[PBEsol+DMFT at 600 K, paramagnetic] RuO2 (Pbcn), double counting: following, bands: pbesol, kelvin: 600: DMFT bandgap Eg in the PM phase = 0.0 eV, mass enhancement m*/m from DFT+DMFT = 1.67, DMFT Sommerfeld coefficient Cel/T per formula unit = 10.3 mJ/(mol K²), largest dynamically screened local magnetic moment along a single axis in the paramagnetic phase (DMFT) = 0.64 μB, largest instantaneous local magnetic moment along one axis from DMFT = 1.70 μB; vs experiment: RuO2 (P42/mnm): band gap = 0 eV (a metal, no gap), Sommerfeld coefficient = 5.13 mJ/(mol K²) (from 1.1 to 10 K, from the heat capacity, on a single crystal)
[r²SCAN+DMFT at 600 K with a fixed double counting, paramagnetic] RuB2 (Pmmn): DMFT bandgap Eg in the PM phase = 0.0 eV, mass enhancement m*/m from DFT+DMFT = 1.07, DMFT Sommerfeld coefficient Cel/T per formula unit = 1.3 mJ/(mol K²), DMFT instantaneous local magnetic moment = 1.49 μB, long-time local moment from DMFT = 0.00 μB; vs experiment: band gap = 0 eV (a metal, no gap), Sommerfeld coefficient = 1.65 mJ/(mol K²) (from 0.085 to 3 K, from the heat capacity, on a polycrystal)
[r²SCAN+DMFT at 600 K with a fixed double counting, paramagnetic] Nb3Te4 (P63/m): DMFT bandgap Eg in the PM phase = 0.0 eV, mass enhancement m*/m from DFT+DMFT = 1.10, DMFT Sommerfeld coefficient Cel/T per formula unit = 9.2 mJ/(mol K²), largest instantaneous local magnetic moment along one axis from DMFT = 1.69 μB, largest dynamically screened local magnetic moment along a single axis in the paramagnetic phase (DMFT) = 0.08 μB; vs experiment: band gap = 0 eV (Nb3Te4 type, a metal, no gap), Sommerfeld coefficient = 18.69 mJ/(mol K²)
[r²SCAN+DMFT at 600 K with a fixed double counting, paramagnetic] Mo3Al2C (P4132): DMFT bandgap Eg in the PM phase = 0.0 eV, mass enhancement m*/m from DFT+DMFT = 1.10, DMFT Sommerfeld coefficient Cel/T per formula unit = 7.4 mJ/(mol K²), largest instantaneous local magnetic moment along one axis from DMFT = 1.74 μB, largest dynamically screened local magnetic moment along a single axis in the paramagnetic phase (DMFT) = 0.10 μB; vs experiment: band gap = 0 eV (a metal, no gap), Sommerfeld coefficient = 18.66 mJ/(mol K²) (above 5.5 K, by relaxation calorimetry, on a polycrystal)
[PBEsol+DMFT at 600 K with a fixed double counting, paramagnetic] pyrite-type NiSe2, double counting: fixed, bands: pbesol, kelvin: 600: DMFT bandgap Eg in the PM phase = 0.0 eV, mass enhancement m*/m from DFT+DMFT = 1.61, DMFT Sommerfeld coefficient Cel/T per formula unit = 8.7 mJ/(mol K²), largest dynamically screened local magnetic moment along a single axis in the paramagnetic phase (DMFT) = 0.33 μB, largest instantaneous local magnetic moment along one axis from DMFT = 1.09 μB; vs experiment: NiSe2 (Pa-3): Sommerfeld coefficient = 8.49 mJ/(mol K²) (by heat capacity)
[PBEsol+DMFT at 600 K with a fixed double counting, paramagnetic] tetragonal Fe2B (I4/mcm): DMFT bandgap Eg in the PM phase = 0.0 eV, mass enhancement m*/m from DFT+DMFT = 2.52, DMFT Sommerfeld coefficient Cel/T per formula unit = 45.8 mJ/(mol K²), largest instantaneous local magnetic moment along one axis from DMFT = 2.03 μB, largest dynamically screened local magnetic moment along a single axis in the paramagnetic phase (DMFT) = 1.09 μB; vs experiment: band gap = 0 eV (a metal, no gap), Sommerfeld coefficient = 10.641 mJ/(mol K²)
[PBEsol+DMFT at 600 K with a fixed double counting, paramagnetic] FeSi (C2/m), double counting: fixed, bands: pbesol, kelvin: 600: DMFT bandgap Eg in the PM phase = 0.0 eV, mass enhancement m*/m from DFT+DMFT = 2.00, DMFT Sommerfeld coefficient Cel/T per formula unit = 13.4 mJ/(mol K²), largest dynamically screened local magnetic moment along a single axis in the paramagnetic phase (DMFT) = 1.00 μB, largest instantaneous local magnetic moment along one axis from DMFT = 1.89 μB; vs experiment: FeSi (cubic, P213): band gap = 0.06 eV (approximate, below 100 K; gap closes at higher temperature), Sommerfeld coefficient = 5.1 mJ/(mol K²) (linear term below 0.1 K, from defect-induced carriers)
[PBEsol+DMFT at 600 K with a fixed double counting, paramagnetic] AlB2-type TiB2 (P6/mmm): DMFT bandgap Eg in the PM phase = 0.0 eV, mass enhancement m*/m from DFT+DMFT = 1.11, DMFT Sommerfeld coefficient Cel/T per formula unit = 1.1 mJ/(mol K²), largest instantaneous local magnetic moment along one axis from DMFT = 1.56 μB, largest dynamically screened local magnetic moment along a single axis in the paramagnetic phase (DMFT) = 0.04 μB; vs experiment: band gap = 0 eV (a metal, no gap), Sommerfeld coefficient = 1.401 mJ/(mol K²)
[PBEsol+DMFT at 600 K with a fixed double counting, paramagnetic] B20 CoSi (P213), double counting: fixed, bands: pbesol, kelvin: 600: DMFT bandgap Eg in the PM phase = 0.0 eV, mass enhancement m*/m from DFT+DMFT = 1.30, DMFT Sommerfeld coefficient Cel/T per formula unit = 1.0 mJ/(mol K²), largest dynamically screened local magnetic moment along a single axis in the paramagnetic phase (DMFT) = 0.10 μB, largest instantaneous local magnetic moment along one axis from DMFT = 1.32 μB; vs experiment: CoSi (P213): Sommerfeld coefficient = 1.3 mJ/(mol K²)